We ran PBEsol on tetragonal AuTi2As3 [P-4m2] (remark: without LO-TO splitting) and found that its highest zone-center phonon frequency is 262 cm⁻¹. We ran PET-OMat-S (machine-learned potential) on monoclinic Cu2CdSiS2Te2 [C2] (under uniaxial strain of -2% in the [001] direction) (remark: without LO-TO splitting) and found that its highest zone-center phonon frequency is 443 cm⁻¹. We ran r²SCAN+rVV10 on RhSbS4 [C2/m] (remark: without LO-TO splitting) and found that its highest zone-center phonon frequency is 364 cm⁻¹. When orthorhombic MnGe4Se5 [Immm] is calculated with SevenNet-l3i5 (machine-learned potential) (remark: without LO-TO splitting), the highest zone-center phonon frequency is 180 cm⁻¹. When Rb2HfClBr5 [I4mm] is calculated with r²SCAN+D3(BJ) (remark: without LO-TO splitting), the highest zone-center phonon frequency is 296 cm⁻¹. We ran PBEsol on orthorhombic BaSi [Cmcm] (remark: without LO-TO splitting) and found that its highest zone-center phonon frequency is 349 cm⁻¹. When tetragonal V2Pd3 [I4/mmm] is calculated with PBEsol (remark: without LO-TO splitting), the highest zone-center phonon frequency is 284 cm⁻¹. When YRuZn4 [F-43m] is calculated with PET-OMAD-S (machine-learned potential) (remark: without LO-TO splitting), the highest zone-center phonon frequency is 308 cm⁻¹. When rhombohedral SnHfO3 [R3m] is calculated with r2SCAN (remark: without LO-TO splitting), the highest zone-center phonon frequency is 598 cm⁻¹. We ran PBEsol on monoclinic BeZn5SSe5 [Pm] (P = 1.5 GPa) (remark: without LO-TO splitting) and found that its highest zone-center phonon frequency is 493 cm⁻¹. We ran r²SCAN+rVV10 on α-PtO2 [P-3m1] (remark: without LO-TO splitting) and found that its highest zone-center phonon frequency is 578 cm⁻¹. As measured, it has a highest zone-centre phonon of 560 cm⁻¹ (α, Eg, highest of Raman-active modes only, Raman scattering). We ran PBEsol on Sn5Ge4Si [Imm2] (+2.25% shear strain between [001] and [100]) (remark: without LO-TO splitting) and found that its highest zone-center phonon frequency is 330 cm⁻¹. We ran PET-MAD-S 1.6 (machine-learned potential) on orthorhombic Sr2CdP2 [Cmc21] (remark: without LO-TO splitting) and found that its highest zone-center phonon frequency is 263 cm⁻¹. When trigonal ordered WZr0.5Ti0.5N2 [P3m1] is calculated with PBEsol (remark: without LO-TO splitting), the highest zone-center phonon frequency is 667 cm⁻¹. We ran vdW-DF3-opt2 on rock-salt InN [Fm-3m] (+6.75% shear strain between [110] and [001]) (remark: without LO-TO splitting) and found that its highest zone-center phonon frequency is 263 cm⁻¹. In the lab, InN (F-43m) shows a highest zone-centre phonon of 457 cm⁻¹ (film, Raman scattering). When hexagonal CsSrCO3F [P-6m2] is calculated with r2SCAN (remark: without LO-TO splitting), the highest zone-center phonon frequency is 1445 cm⁻¹. We ran HSE06 on Mn3N [P-6m2] (remark: without LO-TO splitting) and found that its highest zone-center phonon frequency is 652 cm⁻¹. When cubic Cu7Pb [Fm-3m] is calculated with PET-OMAD-S (machine-learned potential) (remark: without LO-TO splitting), the highest zone-center phonon frequency is 241 cm⁻¹. When orthorhombic K2Al2Si3O10 [Fdd2] is calculated with r2SCAN (remark: without LO-TO splitting), the highest zone-center phonon frequency is 1111 cm⁻¹. When SrGaGeH [P3m1] is calculated with r2SCAN (remark: without LO-TO splitting), the highest zone-center phonon frequency is 1200 cm⁻¹. We ran PBEsol on monoclinic ordered CsNa0.5Li0.5ZnO2 [Cm] (remark: without LO-TO splitting) and found that its highest zone-center phonon frequency is 615 cm⁻¹. When Mg2CoSn [P63/mmc] (+1% uniaxial strain along [11-20]) is calculated with r2SCAN (remark: without LO-TO splitting), the highest zone-center phonon frequency is 289 cm⁻¹. When CuBr3 [R-3m] is calculated with HSE06 (remark: without LO-TO splitting), the highest zone-center phonon frequency is 190 cm⁻¹. When BaScCuSe3 [Cmcm] is calculated with r2SCAN (remark: without LO-TO splitting), the highest zone-center phonon frequency is 248 cm⁻¹.